DFT results

[r²SCAN+rVV10 with HSE06 band edges] cubic cadmium sulfide (100) covered by cubic yttrium monoselenide (100) (remark: this method failed a lab check: a barrier's change between two metals on one substrate): Schottky barrier Φ_n = -0.53 eV, Schottky barrier Φ_p = 2.64 eV
[GW (G0W0 from r²SCAN)] Zn4HgS5 (R3m): calculated E_g (direct) = 1.931 eV
[DFT (r2SCAN)] RhGaSb (F-43m): Fermi-level density of states = 0.38 per eV per atom
[DFT (r2SCAN)] Ag4Zn8Ge (Pmm2, #25): (ρλ)_max (worst transport axis) = 16.6 ×10⁻¹⁶ Ω m²
[hybrid DFT (HSE06)] Mn5O8 (C2/m, #12): largest absolute integrated magnetization in any Mn atomic sphere = 4.23 Bohr magnetons; vs experiment: ordered moment = 2.4 μB (for Mn, 9 K, neutron powder diffraction)
[r²SCAN+rVV10] C8H6BrIN2O3 (P-1, #2): second-order elastic constant C24 = 0.5 GPa, second-order elastic constant C25 = 0.9 GPa, second-order elastic constant C26 = -10.9 GPa, second-order elastic constant C34 = -0.4 GPa, second-order elastic constant C35 = 1.7 GPa, second-order elastic constant C36 = -2.0 GPa
[DFT (r2SCAN)] BaB4Se7 (Pmn21): average partial charge on barium by Bader partitioning = 1.50 e, average partial charge on boron by Bader partitioning = 0.80 e, average partial charge on selenium by Bader partitioning = -0.67 e
[DFT (r2SCAN)] AgCu2F5 (Cmcm, #63): second-order elastic constant C44 = 5.3 GPa, second-order elastic constant C55 = 37.5 GPa, second-order elastic constant C66 = 7.4 GPa